Computed values

Y2O3 [Ia-3], C migration by the vacancy mechanism, bixbyite, on O's site, paired with a vacancy of O, charge 0 | HSE06 | 3D migration barrier: 2.56 eV | highest TS energy among impurity hops: 2.39 eV
film of NiAl(110) on BaZnO2(01-12) | r2SCAN+rVV10 | shortest film–substrate distance: 1.81 Å | interfacial dipole: 2.09 eV
Cu2MgSnTe4 [I-4], Sb on Sn's site, in the growth that favours it most | r2SCAN+rVV10 with HSE06 band edges | formation energy with the Fermi level at midgap: 0.70 eV
Mg2S3Se2Zn3 [R3m] | r²SCAN | ρ: 3.756 g/cm3 | mean NN distance: 2.403 Å | a: 3.952 Å | cell length c: 48.92 Å | mean bond length between the Mg site and its 4 nearest neighbours: 2.486 Å
Au4CuSn [Cmmm] | r²SCAN (remark: doubtful) | ρ(300 K): 13.6 μΩ-cm
AgPdZn4 [Cmmm] | r²SCAN | colour parameter L*: 87 | CIELAB a*: 1 | CIE 1976 b* coordinate: 17 | C*: 17
CrNdO6Te [P-31c] | r2SCAN+U | mean Bader atomic volume of neodymium: 17.2 Å^3 | mean Bader atomic volume of chromium: 7.7 Å^3 | mean Bader atomic volume of tellurium: 8.4 Å^3 | mean Bader atomic volume of oxygen: 14.0 Å^3
germanium, pair made of an interstitial O atom and an interstitial O atom (O_i–O_i) | HSE06 | complex binding energy for O_i^0 + O_i^0 ⇌ (O_i-O_i)^0 (positive = bound): 0.53 eV
I6KTa [C2/m] | LDA (remark: doubtful: it includes the strain energy of another functional's geometry) | E_form: -1.12 eV/atom
CoCr2S3Se [Imm2] | r²SCAN | saturation magnetic polarisation J_s: 0.28 T
MoSe2Te6W3 [P3m1] | HSE06 with spin–orbit coupling | intrinsic thermopower at 300 K: -106 μV/K | intrinsic thermopower at 600 K: -72 μV/K | intrinsic thermopower at 900 K: -71 μV/K
BFMn2O3 [Pnma] | HSE06 | max. abs. magnetic moment per Mn atom (within atomic spheres): 4.24 Bohr magnetons
CrGeO6Ti [P42nm] | r2SCAN+U | magnitude of the Ti quadrupole coupling constant: 13.9 MHz | highest-frequency Ti NQR line: 2.99 MHz | electric field gradient (EFG) V_zz at germanium nuclei: -1.77 ×10²¹ V/m² | EFG asymmetry parameter η at the Ge site: 0.04 | magnitude of the Ge quadrupole coupling constant: 8.40 MHz | highest-frequency Ge NQR line: 1.40 MHz
NpRb2Se6Tm2 [C2/m] | r2SCAN+rVV10 | E_form: -1.92 eV/atom
O6Se2Te [R3] | r²SCAN | bandgap (r2SCAN, SOC not included): 1.63 eV
LaAuIn5 [P4/mmm] | SCAN | E_form: -0.51 eV/atom
Cd(0001)/Ta-terminated tungsten carbide-type TaN(10−11) | r2SCAN+rVV10 | work of separation W_sep: 2.37 J/m2 | work of adhesion (capped at twice the metal surface energy): 0.92 J/m2 | angle of contact: 0 ° | vertical distance across the interface: 2.47 Å
Cs3GaS3 [C2/m] | r2SCAN+rVV10 shifted to the HSE06 gap | refractive index (589 nm, 32° from c): 1.97 | index of refraction for b-polarized light (589 nm): 2.02 | principal refractive index at 589 nm (48° from a): 2.06
iron orthoniobate [F222] | GGA-PBEsol | magnetic moment per atom: 0.00 μB per atom
Al4La4SSe [C2/m] | GGA-PBEsol | bulk modulus B_0: 71 GPa
Ca5Pt3 [I4/mcm] | r²SCAN | interband contribution to ε_2 at 3 eV: 5.8 | interband contribution to ε_2 at 5 eV: 5.8
GeIn7IrO8 [F-43m] | r²SCAN (remark: signs depend on the cell's orientation) | SHG coefficient d14: 48.1 pm/V
Sr6Bi3As [P21/c] | r2SCAN+rVV10 | energy above the ground-state hull: 54 meV atom⁻¹ | cohesive energy per atom: 3.36 eV/atom | ρ: 5.03 g/cm3 | ΔH_f (incl. SOC): -1.111 eV/atom
cubic perovskite AgF3Zn | r²SCAN | volume per atom: 12.7 A^3/atom [observed: volume = 11.77 Å³/atom (diffraction)]
δ-Ce11O20 | r2SCAN+U | nearest-neighbour bond length d(Ce–O): 2.24 Å
Mo2S4V [C2/c] | r²SCAN | elastic constant C46: 11.2 GPa
CoNpS3Tl [Cmcm] | r²SCAN | electric field gradient (EFG) V_zz at thallium nuclei: 3.73 ×10²¹ V/m² | EFG asymmetry parameter η at the Tl site: 0.83 | electric field gradient (EFG) V_zz at cobalt nuclei: 3.24 ×10²¹ V/m² | EFG asymmetry parameter η at the Co site: 0.59 | magnitude of the Co quadrupole coupling constant: 32.9 MHz | highest-frequency Co NQR line: 6.79 MHz
MgN4WZn2 [I-42m], p-type carriers | r2SCAN with spin–orbit coupling | Seebeck coefficient at 900 K and a carrier concentration of 1e+18 cm⁻³: 805 μV/K | Seebeck coefficient at 900 K and a carrier concentration of 1e+19 cm⁻³: 607 μV/K | Seebeck coefficient at 900 K and a carrier concentration of 1e+20 cm⁻³: 412 μV/K | Seebeck coefficient at 900 K and a carrier concentration of 1e+21 cm⁻³: 231 μV/K
film of SmRh(110) on Cu(110), coincidence cell 2 | r2SCAN+rVV10 | work of separation W_sep: 3.11 J/m2 | shortest film–substrate distance: 2.56 Å | Φ(SmRh) − Φ(Cu): -1.15 eV
Rh2MoO6 [P42/mnm], holes | HSE06 with spin–orbit coupling | Seebeck coefficient at 900 K and a carrier concentration of 1e+18 cm⁻³: -175 μV/K | Seebeck coefficient at 900 K and a carrier concentration of 1e+19 cm⁻³: 39 μV/K | Seebeck coefficient at 900 K and a carrier concentration of 1e+20 cm⁻³: 401 μV/K | Seebeck coefficient at 900 K and a carrier concentration of 1e+21 cm⁻³: 227 μV/K
La5O12Os2 [C2/m] | r²SCAN | ρ: 7.30 g/cm3 | energy relative to competing phases: 44 meV atom⁻¹ | cohesive energy per atom: 6.56 eV/atom
Ag2BaMgO8V2 [P-3], +2.25% uniaxial strain along [1-100] | GGA-PBEsol | lowest zone-center optical phonon frequency (negative if imaginary): 30.30 1/cm